DFT results

When TiMo5 [Cmmm] is calculated with HISS, the V/N is 15.3 A^3/atom.
When Ti4VGa5 [P4/mmm] is calculated with r²SCAN, the ΔE_f is -0.48 eV atom⁻¹.
When a S–F defect pair (S_O–F_i) in monoclinic HfO2 [P2_1/c] is calculated with r²SCAN (remark: S_O–F_i(+3) can rearrange into a lower defect; S_O–F_i can rearrange into a lower defect; the host may rearrange around S_O–F_i(+3)), the ε(3+/2+) − E_v is 0.61 eV.
When cubic Mg3HgS4 [P-43m] is calculated with r²SCAN (remark: signs depend on the cell's orientation), the piezoelectric stress coefficient e14 is 0.35 C/m2.
We ran r2SCAN shifted to the HSE06 gap on TlCuAsO4 [C2/c] and found that its long-wavelength limit of the optical refractive index n_∞ is 1.92, its high-frequency relative permittivity is 3.69, its refractive index n (λ = 589 nm) is 1.98, its optical anisotropy Δn in the long-wavelength limit is 0.128, its birefringence (λ = 589 nm) is 0.169 and its ν_d is 19.
When Ge-site Sb (Sb_Ge) in tetragonal Ag2BeGeS4 [I-4] is calculated with r2SCAN with HSE06 band edges, the E_ZPL (hole capture, initial charge 0) is 1.36 eV, the E_rel (h⁺ capture at q = 0) is 0.44 eV, the mean phonon energy of the q → q + 1 hole-capture transition with q = 0 is 33 meV, the HR factor S, lower limit (h⁺ capture, charge state 0) is 13.3, the classical barrier height E_b for nonradiative h⁺ capture at q = 0 is 0.49 eV and the peak emission energy E_em for hole capture at charge 0 (if radiative) is 0.93 eV.
We ran r2SCAN+rVV10 on monoclinic ScZrTe4 [P2/m] and found that its λ at the reflectance dip is 390 nm and its reflectance R(λ_dip) is 25 %.
We ran rVV10 on a free-standing 2D crystal of monoclinic VTe2 [C2/m] (1 monolayer) and found that its average nearest-neighbor distance is 2.735 Å, its thickness d from the bottommost to the topmost atom is 3.459 Å, its unit-cell parameter a is 3.688 Å and its cell length b is 19.15 Å.
When C15 SmRh2 is calculated with PET-OMat (a learned potential that was trained on PBE), at its own relaxed structure and not DFT's, the V/N is 18.4 A^3/atom. Experiment gives it a volume of 17.61 Å³/atom (diffraction).
When tetragonal Sr2Mg12Sn7 [I4/mmm] is calculated with r²SCAN, the net magnetization is 0.00 μB per atom.
We ran r2SCAN+rVV10 on I4/mmm TaNi2(001) on Fm-3m PbSe(100) and found that its shortest distance across the interface is 2.37 Å.
We ran PET-OMAD-S+D3(BJ) (machine-learned potential) on monoclinic TlMgGaI2Br4 [C2] (remark: without LO-TO splitting) and found that its top zone-centre optical mode is 261 cm-1.
We ran r2SCAN+rVV10 shifted to the HSE06 gap on monoclinic Tl3NpCl6 [P2_1/c] and found that its long-wavelength limit of the optical refractive index n_∞ is 1.90, its high-frequency relative permittivity is 3.62, its refractive index n (λ = 589 nm) is 1.95, its optical anisotropy Δn in the long-wavelength limit is 0.055, its birefringence (λ = 589 nm) is 0.064 and its ν_d is 26.
When orthorhombic Sc5Al2Bi2 [Cmce] is calculated with r²SCAN, the V/N is 23.6 A^3/atom.
We ran r²SCAN on tetragonal TaV2Mn3 [P4/mmm] and found that its Drude plasma energy ħΩ_p is 2.47 eV, its root mean square (RMS) electron velocity on the Fermi surface is 2.87 ×10⁵ m/s, its λ × ρ_0 is 24.5 ×10⁻¹⁶ Ω m², its plasma frequency along the direction where it is lowest is 1.26 eV, its ω_p,max is 2.89 eV and its best-axis ρλ is 18.0 ×10⁻¹⁶ Ω m².
We ran r²SCAN on rhombohedral TlCd2SbO6 [R3] and found that its hole effective mass in the ab plane is 2.6 m_0 and its m_h* along c is 6.0 m_0.
We ran r2SCANh on monoclinic Cu8Sn3MoSe4S8 [Cm] and found that its V/N is 20.7 A^3/atom.
When orthorhombic Sn4S3Te [Cmmm] is calculated with r²SCAN, the V/N is 26.4 A^3/atom.
When C5H8O4 [C2/c] is calculated with r2SCAN+rVV10, the distance to the convex hull is 118 meV/atom, the cohesion energy is 4.67 eV atom⁻¹ and the density is 1.60 g/cm3.
We ran r²SCAN on orthorhombic Sc5CoGa2 [Pbam] and found that its first-neighbor distance r(Sc–Co) is 2.61 Å and its first-neighbor distance r(Sc–Ga) is 2.81 Å.
When Hg5ZnS5Te [Cm] is calculated with PBEsol, the ΔE_f is -0.18 eV atom⁻¹.
We ran r2SCAN and HSE06 on orthorhombic Y3ReO7 [C222_1] and found that its highest thickness-shear piezoelectric coupling K² is 0.0 %, its max. e31,f (clamped film) is 0.06 C/m2 and its max. energy harvesting FoM is 0.03 GPa.
When tetragonal CaCrF4 [I4/mcm] (at a temperature of 600 K) is calculated with r2SCAN+U, the phononic part of the thermal conductivity for heat flow along the crystallographic a axis is 2.4 W/(m K), the phonon thermal conductivity along b is 2.4 W/(m K) and the κ_L,c is 2.8 W/(m K).
When monoclinic MoW3Pt8 [C2/m] is calculated with TM (remark: doubtful: it includes the strain energy of another functional's geometry), the ΔE_f is -0.34 eV atom⁻¹.